At the r2SCAN level, monoclinic Pb2CdO2Br2 (space group #12) shows an ε_elec from r2SCAN of 4.96. According to r2SCAN, monoclinic BaScBr5 (space group #15) has an ε_elec from r2SCAN of 3.91. According to r2SCAN, monoclinic Sr8Al12O21Te2 (space group #6) has an ε_elec from r2SCAN of 3.30. At the r2SCAN level, CaPbLu2O5 (space group Cmcm) shows an ε_elec from r2SCAN of 4.72. At the r2SCAN level, orthorhombic CsMoO2(AsO4) (space group #70) shows an ε_elec from r2SCAN of 3.28. At the r2SCAN level, orthorhombic K2AgNbO4 (space group #38) shows an ε_elec from r2SCAN of 4.57. At the r2SCAN level, monoclinic NaAlSeS (space group #9) shows an ε_elec from r2SCAN of 4.05. At the r2SCAN level, NaReO4 (space group I41/a) shows an ε_elec from r2SCAN of 2.93. At the r2SCAN level, tetragonal Pb2IF3 (space group #129) shows an ε_elec from r2SCAN of 4.54. At the r2SCAN level, hexagonal K3GeClF6 (space group #186) shows an ε_elec from r2SCAN of 2.07. According to r2SCAN, rhombohedral RbTa(BO3)2 (space group #148) has an ε_elec from r2SCAN of 3.18. According to r2SCAN, rhombohedral CsLaS2 (space group #166) has an ε_elec from r2SCAN of 4.44. At the r2SCAN level, Li2MoO4 (space group Pmn21) shows an ε_elec from r2SCAN of 2.83. According to r2SCAN, zinc-blende GaP (space group F-43m) has an ε_elec from r2SCAN of 9.36. Experimentally, it has an electronic permittivity of 8.8 (cubic). According to r2SCAN, monoclinic NaVWO6 (space group #8) has an ε_elec from r2SCAN of 3.79. According to r2SCAN, corundum-type indium(III) oxide has an ε_elec from r2SCAN of 4.47. Experimentally, In2O3 (Ia-3) has an electronic permittivity of 3.95. According to r2SCAN, rhombohedral TlLaO2 (space group #166) has an ε_elec from r2SCAN of 5.91. At the r2SCAN level, tetragonal Cs2CaSiTe4 (space group #121) shows an ε_elec from r2SCAN of 5.05. At the r2SCAN level, triclinic CsH2P3O9 (space group #1) shows an ε_elec from r2SCAN of 2.05. According to r2SCAN, orthorhombic BaCaGe (space group #62) has an ε_elec from r2SCAN of 14.27. At the r2SCAN level, rhombohedral Ba2HfPoO6 (space group #148) shows an ε_elec from r2SCAN of 4.95. According to r2SCAN, tetragonal SrSiP2 (space group #122) has an ε_elec from r2SCAN of 8.60. According to r2SCAN, orthorhombic K2AgAs (space group #63) has an ε_elec from r2SCAN of 6.27. According to r2SCAN, V2O5 (space group C2/m) has an ε_elec from r2SCAN of 4.43. Experiment gives V2O5 (Pmmn) an electronic permittivity of 4. At the r2SCAN level, rhombohedral NaLaHgSe3 (space group #160) shows an ε_elec from r2SCAN of 6.89. At the r2SCAN level, monoclinic La2HgS2Br4 (space group #12) shows an ε_elec from r2SCAN of 4.66. At the r2SCAN level, orthorhombic Sr2OBr2 (space group #72) shows an ε_elec from r2SCAN of 3.24. At the r2SCAN level, rhombohedral RaPtI6 (space group #148) shows an ε_elec from r2SCAN of 8.26. According to r2SCAN, Ba2Si (space group Pnma) has an ε_elec from r2SCAN of 17.63. At the r2SCAN level, rhombohedral KInSe2 (space group #166) shows an ε_elec from r2SCAN of 5.93. At the r2SCAN level, tetragonal Li2CuAuO4 (space group #136) shows an ε_elec from r2SCAN of 5.74. At the r2SCAN level, 4H-lead(II) iodide (space group #186) shows an ε_elec from r2SCAN of 5.60. In the lab, PbI2 (P-3m1) shows an electronic permittivity of 7.2 (single crystal, in the basal plane, 300 K, spectroscopic ellipsometry).